* AgSiP (space group R3m): r2SCAN V/N 21 Å³/atom
* Th2C2Te (space group C2/c): r2SCAN V/N 22 Å³/atom
* yttrium gallium selenide Y2Ga2Se (space group R-3m), +1.5% biaxial strain in the (0001) plane: r2SCAN V/N 23 Å³/atom
* V14Cd3C7 (space group P-3m1): r2SCAN V/N 12 Å³/atom
* Lu3AuO6 (space group P-1): PBEsol V/N 13 Å³/atom
* Ru-Fe-Al compound RuFe3Al4 (space group P4/mmm): r2SCAN (remark: doubtful: it relaxed to a cell whose proportions differ from the given one's by over 8%) V/N 13 Å³/atom
* Sr2LaGaV2O9 (space group P-3m1), no spin: r2SCAN V/N 11 Å³/atom
* manganese nitride Mn2N (space group Pnnm), +1% biaxial strain in the (001) plane: MS0 V/N 10 Å³/atom
* copper aluminum oxide CuAl2O4 (space group Fd-3m): revTPSS V/N 9 Å³/atom [observed: volume = 9.33 Å³/atom (diffraction)]
* Ga4PAsSb2 (space group Pmm2): r2SCAN V/N 25 Å³/atom
* KNaBa2(BO3)2 (space group C2/m): r2SCAN V/N 14 Å³/atom
* Co-V-Sn compound Co2VSn (space group Fm-3m): r2SCAN V/N 13 Å³/atom [observed: volume = 13.37 Å³/atom (diffraction)]
* Nb4W2CoCu (space group R-3m): HSE06 V/N 16 Å³/atom
* Y6SiP2S3 (space group C2/m): r2SCAN V/N 23 Å³/atom
* Cu2CdSiS4 (space group Pmn21): r2SCAN+rVV10 V/N 19 Å³/atom [observed: volume = 19.24 Å³/atom (diffraction)]
* Ti-Nb compound Ti2Nb7 (space group C2/m), at 2 GPa: r2SCAN+SOC V/N 18 Å³/atom
* CaLa2Zn4Si4 (space group Immm): r2SCAN V/N 20 Å³/atom
* hafnium iridium nitride Hf6IrN4 (space group Cmcm): r2SCAN V/N 14 Å³/atom
* strontium platinum arsenide SrPtAs (space group I41md): r2SCAN V/N 23 Å³/atom
* Mo-Ni-Rh compound MoNi5Rh6 (space group Cmmm): r2SCAN V/N 13 Å³/atom
* CsLiSiP2 (space group C2/m): r2SCAN+rVV10 V/N 24 Å³/atom
* Mo-Pt compound MoPt3 (space group P4/mmm): BEEF-vdW V/N 16 Å³/atom
* K2CuNbSe4 (space group Fddd): r2SCAN V/N 29 Å³/atom
* Hg5STe4 (space group Imm2): Stillinger-Weber (force field) V/N 32 Å³/atom